Calculated properties

formula  space group  theory  result  observed
CoNi12Rh3  P4/mmm, no. 123  DFT-r2SCAN  distance to the convex hull 17 meV atom⁻¹; E_coh 4.79 eV per atom; electronic DOS g(EF) 1.04 per eV per atom; unenhanced Sommerfeld coefficient γ 39.4 mJ/(mol K²); calculated density 9.83 g cm⁻³  -
Rh3Cu5  Cmmm, no. 65  DFT-r2SCAN  distance to the convex hull 81 meV atom⁻¹; E_coh 4.39 eV per atom; electronic DOS g(EF) 0.84 per eV per atom; unenhanced Sommerfeld coefficient γ 15.92 mJ/(mol K²); calculated density 10.38 g cm⁻³  -
Sr4Au9Al13  P-6m2, no. 187  DFT-r2SCAN  distance to the convex hull 0.0 meV atom⁻¹; E_coh 3.89 eV per atom; electronic DOS g(EF) 0.34 per eV per atom; unenhanced Sommerfeld coefficient γ 20.5 mJ/(mol K²); calculated density 7.94 g cm⁻³; ΔEf with SOC -0.671 eV per atom  -
Ca7Ag3N2  Cmmm, no. 65  DFT-r2SCAN  distance to the convex hull 42 meV atom⁻¹; E_coh 3.29 eV per atom; electronic DOS g(EF) 0.57 per eV per atom; unenhanced Sommerfeld coefficient γ 16.2 mJ/(mol K²); calculated density 3.72 g cm⁻³  -
Bi2InO5  Pnma, no. 62  DFT-r2SCAN  distance to the convex hull 97 meV atom⁻¹; E_coh 3.95 eV per atom; electronic DOS g(EF) 0.18 per eV per atom; unenhanced Sommerfeld coefficient γ 3.36 mJ/(mol K²); calculated density 8.56 g cm⁻³; ΔEf with SOC -1.182 eV per atom  -
ScMg3Pd2  Pmc2_1, no. 26  DFT-r2SCAN  distance to the convex hull 28 meV atom⁻¹; E_coh 3.45 eV per atom; electronic DOS g(EF) 0.54 per eV per atom; unenhanced Sommerfeld coefficient γ 7.68 mJ/(mol K²); calculated density 4.87 g cm⁻³  -
Pt2Cu3Zn  P2_1/m, no. 11  DFT-r2SCAN  distance to the convex hull 47 meV atom⁻¹; E_coh 4.36 eV per atom; electronic DOS g(EF) 0.32 per eV per atom; unenhanced Sommerfeld coefficient γ 4.56 mJ/(mol K²); calculated density 13.63 g cm⁻³; ΔEf with SOC -0.253 eV per atom  -
HfNiZn11  C2/m, no. 12  DFT-r2SCAN  distance to the convex hull 13 meV atom⁻¹; E_coh 2.25 eV per atom; electronic DOS g(EF) 0.27 per eV per atom; unenhanced Sommerfeld coefficient γ 8.2 mJ/(mol K²); calculated density 8.67 g cm⁻³; ΔEf with SOC -0.161 eV per atom  -
TaVCo  Imma, no. 74  DFT-r2SCAN  distance to the convex hull 27 meV atom⁻¹; E_coh 5.95 eV per atom; electronic DOS g(EF) 1.00 per eV per atom; unenhanced Sommerfeld coefficient γ 7.08 mJ/(mol K²); calculated density 11.79 g cm⁻³; ΔEf with SOC -0.170 eV per atom  -
YRh3In2  P-3m1, no. 164  DFT-r2SCAN  distance to the convex hull 11 meV atom⁻¹; E_coh 4.92 eV per atom; electronic DOS g(EF) 0.30 per eV per atom; unenhanced Sommerfeld coefficient γ 4.20 mJ/(mol K²); calculated density 9.94 g cm⁻³  -
CaAuGaAl  Cmc2_1, no. 36  DFT-r2SCAN  distance to the convex hull 52 meV atom⁻¹; E_coh 3.61 eV per atom; electronic DOS g(EF) 0.26 per eV per atom; unenhanced Sommerfeld coefficient γ 2.48 mJ/(mol K²); calculated density 7.04 g cm⁻³; ΔEf with SOC -0.646 eV per atom  -
ZnGa2Al9  P4/mmm, no. 123  DFT-r2SCAN  distance to the convex hull 52 meV atom⁻¹; E_coh 3.24 eV per atom; electronic DOS g(EF) 0.34 per eV per atom; unenhanced Sommerfeld coefficient γ 9.6 mJ/(mol K²); calculated density 3.88 g cm⁻³  -
Gd2AlSiI2  P3m1, no. 156  r2SCAN+rVV10  distance to the convex hull 0.0 meV atom⁻¹; E_coh 4.48 eV per atom; electronic DOS g(EF) 0.24 per eV per atom; unenhanced Sommerfeld coefficient γ 3.36 mJ/(mol K²); calculated density 6.00 g cm⁻³; ΔEf with SOC -1.126 eV per atom  -
Ba2PdPaS5  Cmc2_1, no. 36  r2SCAN+rVV10  distance to the convex hull 72 meV atom⁻¹; E_coh 5.31 eV per atom; electronic DOS g(EF) 0.26 per eV per atom; unenhanced Sommerfeld coefficient γ 5.49 mJ/(mol K²); calculated density 5.60 g cm⁻³; ΔEf with SOC -1.852 eV per atom  -
FeRu2Ir  Pnma, no. 62  DFT-r2SCAN  distance to the convex hull 118 meV atom⁻¹; E_coh 6.08 eV per atom; electronic DOS g(EF) 0.87 per eV per atom; unenhanced Sommerfeld coefficient γ 8.24 mJ/(mol K²); calculated density 14.06 g cm⁻³; ΔEf with SOC 0.012 eV per atom  -
Y3AsS2  P-3m1, no. 164  DFT-r2SCAN  distance to the convex hull 9 meV atom⁻¹; E_coh 5.65 eV per atom; electronic DOS g(EF) 0.35 per eV per atom; unenhanced Sommerfeld coefficient γ 4.98 mJ/(mol K²); calculated density 5.04 g cm⁻³  -
CeScSi3  Cmcm  DFT-r2SCAN  distance to the convex hull 23 meV atom⁻¹; E_coh 5.13 eV per atom; electronic DOS g(EF) 0.67 per eV per atom; unenhanced Sommerfeld coefficient γ 7.90 mJ/(mol K²); calculated density 4.63 g cm⁻³  -
Ca4IrZn3  Pmm2, no. 25  DFT-r2SCAN  distance to the convex hull 26 meV atom⁻¹; E_coh 2.80 eV per atom; electronic DOS g(EF) 0.58 per eV per atom; unenhanced Sommerfeld coefficient γ 11.04 mJ/(mol K²); calculated density 4.55 g cm⁻³; ΔEf with SOC -0.309 eV per atom  -
Ti4MnPd3  P4/mmm, no. 123  DFT-r2SCAN  distance to the convex hull 13 meV atom⁻¹; E_coh 4.75 eV per atom; electronic DOS g(EF) 0.73 per eV per atom; unenhanced Sommerfeld coefficient γ 13.84 mJ/(mol K²); calculated density 7.86 g cm⁻³  -
Cu6Zn2Sn  C2/m, no. 12  DFT-r2SCAN  distance to the convex hull 79 meV atom⁻¹; E_coh 3.27 eV per atom; electronic DOS g(EF) 0.25 per eV per atom; unenhanced Sommerfeld coefficient γ 5.22 mJ/(mol K²); calculated density 8.81 g cm⁻³; ΔEf with SOC 0.012 eV per atom  -
TaNbPd  P4/nmm  DFT-r2SCAN  distance to the convex hull 0.0 meV atom⁻¹; E_coh 6.43 eV per atom; electronic DOS g(EF) 0.70 per eV per atom; unenhanced Sommerfeld coefficient γ 4.98 mJ/(mol K²); calculated density 12.44 g cm⁻³; ΔEf with SOC -0.268 eV per atom  -
LaAg4Ga8  I4/mmm, no. 139  DFT-r2SCAN  distance to the convex hull 89 meV atom⁻¹; E_coh 3.08 eV per atom; electronic DOS g(EF) 0.31 per eV per atom; unenhanced Sommerfeld coefficient γ 9.5 mJ/(mol K²); calculated density 7.80 g cm⁻³  -
La3Au2In9  Immm, no. 71  DFT-r2SCAN  distance to the convex hull 35 meV atom⁻¹; E_coh 3.45 eV per atom; electronic DOS g(EF) 0.34 per eV per atom; unenhanced Sommerfeld coefficient γ 11.2 mJ/(mol K²); calculated density 8.54 g cm⁻³; ΔEf with SOC -0.585 eV per atom  -
Ce3Au2Sb3  P6_3/mmc, no. 194  r2SCAN+rVV10  distance to the convex hull 6 meV atom⁻¹; E_coh 4.72 eV per atom; electronic DOS g(EF) 0.29 per eV per atom; unenhanced Sommerfeld coefficient γ 5.44 mJ/(mol K²); calculated density 8.78 g cm⁻³  -
Sr2Eu(BO3)2  C2/m  DFT-r2SCAN  distance to the convex hull 52 meV atom⁻¹; E_coh 6.23 eV per atom; electronic DOS g(EF) 0.12 per eV per atom; unenhanced Sommerfeld coefficient γ 3.0 mJ/(mol K²); calculated density 5.06 g cm⁻³  -
Sr2Zn3Ga4Al  P-4m2, no. 115  DFT-r2SCAN  distance to the convex hull 11 meV atom⁻¹; E_coh 2.72 eV per atom; electronic DOS g(EF) 0.30 per eV per atom; unenhanced Sommerfeld coefficient γ 7.2 mJ/(mol K²); calculated density 5.54 g cm⁻³  -
pyrochlore Hg2Os2O7  -  DFT-r2SCAN  distance to the convex hull 0.0 meV atom⁻¹; E_coh 4.27 eV per atom; electronic DOS g(EF) 0.11 per eV per atom; unenhanced Sommerfeld coefficient γ 3.0 mJ/(mol K²); calculated density 10.91 g cm⁻³; ΔEf with SOC -0.897 eV per atom  Sommerfeld coefficient 13.3 mJ/(mol K²) (where poorer crystals gave 20, below 7 K, from the heat capacity)
Au2PdGa  P4/mmm, no. 123  DFT-r2SCAN  distance to the convex hull 98 meV atom⁻¹; E_coh 3.68 eV per atom; electronic DOS g(EF) 0.52 per eV per atom; unenhanced Sommerfeld coefficient γ 4.84 mJ/(mol K²); calculated density 14.64 g cm⁻³; ΔEf with SOC -0.242 eV per atom  -
Li2Sr3In  P-3m1, no. 164  DFT-r2SCAN  distance to the convex hull 19 meV atom⁻¹; E_coh 2.04 eV per atom; electronic DOS g(EF) 0.72 per eV per atom; unenhanced Sommerfeld coefficient γ 10.20 mJ/(mol K²); calculated density 3.04 g cm⁻³  -
La8Ge3PTe4  R-3m, no. 166  r2SCAN+rVV10  distance to the convex hull 0.0 meV atom⁻¹; E_coh 5.33 eV per atom; electronic DOS g(EF) 0.20 per eV per atom; unenhanced Sommerfeld coefficient γ 7.7 mJ/(mol K²); calculated density 6.06 g cm⁻³; ΔEf with SOC -1.607 eV per atom  -
ZrAl4C4  P-3m1, no. 164  DFT-r2SCAN  distance to the convex hull 18 meV atom⁻¹; E_coh 6.01 eV per atom; electronic DOS g(EF) 0.14 per eV per atom; unenhanced Sommerfeld coefficient γ 2.88 mJ/(mol K²); calculated density 3.86 g cm⁻³  -
La2YAlN  P4/mmm, no. 123  r2SCAN+rVV10  distance to the convex hull 84 meV atom⁻¹; E_coh 5.20 eV per atom; electronic DOS g(EF) 0.44 per eV per atom; unenhanced Sommerfeld coefficient γ 5.20 mJ/(mol K²); calculated density 5.47 g cm⁻³  -